First-principles data

HSE06+D3(BJ) gives P on the S site (site 6 of 8) in TiSn₃S₈ (P3m1, No. 156) (1 of 24 replaced) (remark: doubtful: the k-mesh, or the interpolation on it, may be too coarse) a calculated widest gap in the density of states around EF of 1.149 eV, a total magnetization of the cell of 0.000 μ_B and a max. atomic spin moment ms of 0.000 μ_B. r2SCAN50 gives a neutral S vacancy (site 2 of 2) in Pb₂CdS₃ (Immm, No. 71) (supercell size: 30 atoms) a calculated widest gap in the density of states around EF of 2.019 eV and a calculated HOMO-LUMO energy gap ΔEHL of 2.019 eV. r2SCANh gives N on the O site (site 1 of 8) in MgAl₁₀O₁₆ (R3m, No. 160) (1 of 16 replaced) a calculated widest gap in the density of states around EF of 4.115 eV, a calculated HOMO-LUMO energy gap ΔEHL of 1.796 eV, a total magnetization of the cell of 1 μ_B and a max. atomic spin moment ms of 0.515 μ_B. As measured, undoped GeO2 (rutile, P42/mnm) has a band gap of 4.6 eV (single crystal, spectroscopic ellipsometry). PBEsol predicts that Li substituting for Ge in rutile GeO2 (P42/mnm) (1 in 8) (remark: doubtful: the moment doesn't fit the electron count, so bands are partly filled on this k-mesh) has a calculated widest gap in the density of states around EF of 1.766 eV and a calculated HOMO-LUMO energy gap ΔEHL of 0.000 eV. HSE06 predicts that Sb on the As site in scheelite-type LaAsO₄ (1 of 10 replaced) has a calculated widest gap in the density of states around EF of 5.660 eV and a calculated HOMO-LUMO energy gap ΔEHL of 5.660 eV. Experimentally, GaF3 (R-3c) has a band gap of 9.6 eV (rhombohedral). CAM-B3LYP predicts that GaF3 (R-3c) has a calculated widest gap in the density of states around EF of 10.99 eV and a calculated HOMO-LUMO energy gap ΔEHL of 10.99 eV. HSE06 gives a neutral Al vacancy (site 2 of 2) in VAl₄O₇ (Cmcm, No. 63) (supercell size: 48 atoms) (remark: doubtful) a calculated widest gap in the density of states around EF of 2.328 eV. r2SCAN gives N on the S site (site 1 of 6) in MgCd₂S₃ (P3m1, No. 156) (1 of 18 replaced) (remark: doubtful: the moment doesn't fit the electron count, so bands are partly filled on this k-mesh) a calculated widest gap in the density of states around EF of 1.941 eV and a calculated HOMO-LUMO energy gap ΔEHL of 0.000 eV. HSE06 predicts that a neutral O vacancy (2-fold site) in Sb₃O₄Cl (P2/c, No. 13) (supercell size: 32 atoms) has a calculated widest gap in the density of states around EF of 2.756 eV and a calculated HOMO-LUMO energy gap ΔEHL of 2.756 eV. r2SCAN+D3(BJ) gives SrLuCuSe₃ (Cmcm, No. 63) a calculated widest gap in the density of states around EF of 1.408 eV and a calculated HOMO-LUMO energy gap ΔEHL of 1.408 eV. r2SCAN+D3(BJ)-ATM gives HfTi₂VO₈ (Cm, No. 8) a calculated widest gap in the density of states around EF of 1.902 eV and a calculated HOMO-LUMO energy gap ΔEHL of 0.751 eV. In the lab, AgAlO2 (Pna21) shows a band gap of 2.83 eV. revTPSS predicts that AgAlO₂ (Pna2₁, No. 33) has a calculated widest gap in the density of states around EF of 0.735 eV and a calculated HOMO-LUMO energy gap ΔEHL of 0.735 eV.